First-principles data

Li3MnScO3F2 [P3m1, No. 156] by r2SCAN+U => stabilization energy of the most stable spin configuration found, collinear or not, relative to the trial's own configuration 19.2 meV per magnetic atom, noncollinear stabilization energy with the crystal structure held fixed 27.9 meV per magnetic atom, relative spin angle θ for the closest neighbors that are not collinear 120 deg, stabilisation energy of non-collinear magnetic order with respect to the lowest-energy collinear order 19.2 meV per magnetic atom, noncoplanar energy gain ΔE vs. the lowest collinear or coplanar spin arrangement 0.0 meV per magnetic atom, E_FM − E_min (minimum over collinear and non-collinear orders) 227 meV per magnetic atom
Cs3ScSb2 [Ibam, No. 72] by r²SCAN => calculated density 3.94 g cm⁻³, energy above the convex hull of competing phases -57 meV/atom, energy of cohesion 2.65 eV per atom
LiAcSi [P63/mmc] by r²SCAN => calculated density 5.63 g cm⁻³, energy of cohesion 3.81 eV per atom, total density of states (TDOS) at E_F 0.09 per eV per atom
antifluorite sodium telluride by r2SCAN+D3(BJ) => electron effective mass m* 0.24 m₀
Zn3SeTe2 [P3m1] by LDA => harmonic mean of the directional hole effective masses 0.204 m₀
tetragonal platinum monosulfide, (001) plane strained biaxially by +0.75% by GW (G₀W₀@PBE) => computed minimum direct band gap 1.412 eV; vs measured: unstrained PtS (tetragonal, B17, P42/mmc): optical gap = 0.8 eV (polycrystal)
MoFeSi [Pnma] by r²SCAN => maximum local magnetic moment 2.43 Bohr magnetons, saturation magnetisation μ_0M_s 0.00 T, Fermi-level spin polarization magnitude 0.0 %, E(lowest non-FM order) − E(FM) -31 meV per magnetic atom
Ra2MgF6 [Fm-3m, No. 225] by HSE06 => computed minimum direct band gap 8.99 eV
GeTe3I2 [P-3m1, No. 164] by r2SCAN+D4, averaged at 300 K => average effective mass of holes 0.79 m₀
Hf4N3 [R3m, No. 160], Zr replacing Hf (site 2 of 4), x_Zr = 25% by r²SCAN (remark: doubtful) => near-Fermi-level density of states (DOS, window half-width ≈ 0.4 eV) 0.424 states/eV per atom
zinc-blende AlP [F-43m] by LAK => volume 20.8 Å³ per atom
ZrPSe (001) surface [P4/nmm, No. 129] by r2SCAN+rVV10 => γ_surf 0.22 J/m2
PtBe [Pm-3m, No. 221] by r²SCAN => calculated density 14.96 g cm⁻³, energy of cohesion 5.50 eV per atom, total density of states (TDOS) at E_F 0.41 per eV per atom
NaBi3O4I2 [Cm, No. 8] by HSE06 => computed minimum direct band gap 2.76 eV, calculated density 7.43 g cm⁻³
CsSc2AsS2 [P-3m1] by r²SCAN => net magnetization 0.00 μ_B/atom
stannic oxide (SnO2) [I41/amd, No. 141], cell parameters taken from TiO2 by HSE03 => computed minimum direct band gap 6.223 eV; vs measured: unstrained SnO2 (P42/mnm): band gap = 3.5 eV (approximate)
Ca2FeNbO6 [R3, No. 146] by PBE+U => maximum local magnetic moment 3.85 Bohr magnetons, saturation magnetisation μ_0M_s 0.00 T, E(lowest non-FM order) − E(FM) -2 meV per magnetic atom
Ba2LaGaO5 [Ima2, No. 46], temperature: 300 by Boltzmann equation in r2SCAN => avg. lattice thermal conductivity (LTC) at 300 K with the r2SCAN meta-GGA 1.56 W/(m·K), worst-direction phonon thermal conductivity k_ph at 300 K (Boltzmann transport, r2SCAN) 1.42 W/(m·K), max-to-min anisotropy ratio of the phonon thermal conductivity at 300 K from r²SCAN BTE calculations 1.22, mean phonon Γ/ω at 300 K (r2SCAN BTE) 4.9 %, wave-like tunneling fraction of the lattice thermal conductivity at 300 K from the Boltzmann transport equation with r2SCAN 31 %
Rb3Sb2Br9 [P-3m1] by PBE => volume 39.2 Å³ per atom; vs measured: volume = 37.89 Å³/atom (diffraction)
potassium lanthanum sulfide (KLaS2) [R-3m, No. 166] by PBEsol => elastic Debye temperature θ_D 281.4 K
Ti4Ga2C3 [R-3m] by PBEsol => calculated density 5.41 g cm⁻³, total density of states (TDOS) at E_F 0.39 per eV per atom
sodium bromite (NaBrO2) [C2/c, No. 15] by r²SCAN => formation energy from the elements -0.64 eV per atom
V3Re4Si [Im-3m] by isotropic Eliashberg theory in PBEsol => T_c (isotropic Migdal–Eliashberg) 0.0 K
ScCo2Si2 [I4/mmm, No. 139] by r²SCAN => electron-phonon resistivity at 300 K 13.9 micro-ohm cm